Simulation summary

Crystal & Space group & System & Theory & Remark & Result & expt. \\
\hline
RbAu(SeO4)2 & C2/m & - & r2SCAN & - & average on-site force constant of Rb 28 N/m; average on-site force constant of Au 459 N/m; average on-site force constant of Se 879 N/m; average on-site force constant of O 267 N/m & - \\
yttrium orthoniobate (YNbO4) & P2/c & Nb_i⁰, supercell size: 24 atoms & HSE06 & - & calculated width of the largest electronic gap close to EF 2.677 eV; calculated HOMO-LUMO gap 1.081 eV; net spin magnetisation per cell 1 Bohr magnetons; largest on-site spin moment 0.213 Bohr magnetons & undoped YNbO4 (monoclinic fergusonite, C2/c): band gap 4.55 eV (powder, UV-vis diffuse reflectance) \\
Li2Sr2PAs & P-6m2 & - & PET-OMat-S (machine-learned potential) & without LO-TO splitting & highest-frequency Γ mode without LO–TO splitting 396 cm^-1 & - \\
HoTcAl & Imma & - & PBEsol & - & formation energy from the elements -0.4 eV per atom & - \\
SnGe4SSe4 & R3m & (11-20) surface, 7.9 Å film & HSE06 & - & surface formation energy 0.2 J m⁻² & - \\
SrSbAs & P21/m & - & r2SCAN+rVV10 & - & As 4p orbital occupancy per atom 3.9; occupied As 4p band centre relative to EF -2.92 eV & - \\
Nd2GdAuO6 & P-1 & - & r2SCAN & - & conduction-band effective mass at 4° to the b direction 1.0 m_e; electron effective mass at 5° from the a axis 2.2 m_e; electron effective mass at 6° from c* 9.7 m_e & - \\
Ag3PaCl8 & C222 & - & r2SCAN+rVV10 & - & energy above the convex hull 54 meV per atom; energy of cohesion 3.61 eV per atom; density ρ 4.37 g/cm³; formation energy with SOC -1.378 eV per atom & - \\
CaNi2Ir3 & P6/mmm & - & r2SCAN & - & ε2^inter(3 eV) 14; ε2^inter(5 eV) 7.4 & - \\
RuB2-type osmium diboride & - & - & r2SCAN + spin-orbit coupling & The undoped crystal's own electrons and holes change the coefficient by 10 μV/K or more up to 10²¹ per cm³ at 300 K, up to 10²¹ at 600 K and up to 10²¹ at 900 K, and the second set's often at heavier doping and lower temperature too. Those values, of which some even have their sign reversed, hang on the overlap, and on giving electrons and holes the same relaxation time. r2SCAN can close a real gap. HSE06 gives these bands no gap & Seebeck coefficient S of the undoped material at 300 K -2 uV/K; Seebeck coefficient S of the undoped material at 600 K -4 uV/K; Seebeck coefficient S of the undoped material at 900 K -6 uV/K & - \\
LaMg2NbN4 & Pmn21 & hole transport & HSE06 + spin-orbit coupling & - & Seebeck coefficient at 300 K and a carrier concentration of 1e+18 cm⁻³ 637 uV/K; Seebeck coefficient at 300 K and a carrier concentration of 1e+19 cm⁻³ 439 uV/K; Seebeck coefficient at 300 K and a carrier concentration of 1e+20 cm⁻³ 246 uV/K; Seebeck coefficient at 300 K and a carrier concentration of 1e+21 cm⁻³ 92 uV/K & - \\
film of tetragonal Ta2Si(112) on cubic C(111) & - & - & r2SCAN+rVV10 with HSE06 band edges & this method failed a lab check: a barrier's change between two metals on one substrate & electron Schottky barrier 3.99 eV; hole Schottky barrier 1.31 eV & - \\
In2SnS4 & Pnma & - & r2SCAN & - & electron effective mass mn* (density of states) 0.50 m_e; NC (300 K) 8.9e+18 cm⁻³; energy separation to the next conduction band 0.17 eV; effective mass of holes 1.0 m_e; m*_DOS,h 0.94 m_e; Nv at 300 K 2.3e+19 cm⁻³ & - \\
InGa5Sb6 & R3 & (0001)-plane biaxial strain: -1% & PET-OMAD-S (machine-learned potential) & - & lowest zone-center optical phonon frequency (negative if imaginary) 35.71 cm^-1 & - \\
CrGa & Cmcm & - & LDA & - & density of states within about 0.2 eV of the Fermi energy 1.169 states/eV per atom; average Fermi velocity 2.152 10⁵ m/s; electron spin polarization in an energy window around EF 22.06 %; largest on-site spin moment 0.467 Bohr magnetons & - \\
Sr2NiCu3Si2 & P3m1 & - & PBEsol & - & C33 110.0 GPa; C44 16.92 GPa; Poisson's ratio (Voigt–Reuss–Hill average) 0.289; polycrystalline P-wave velocity 4.788 km s⁻¹; isotropic aggregate VS 2.608 km s⁻¹; Debye temperature ΘD from the average sound velocity 325.8 K & - \\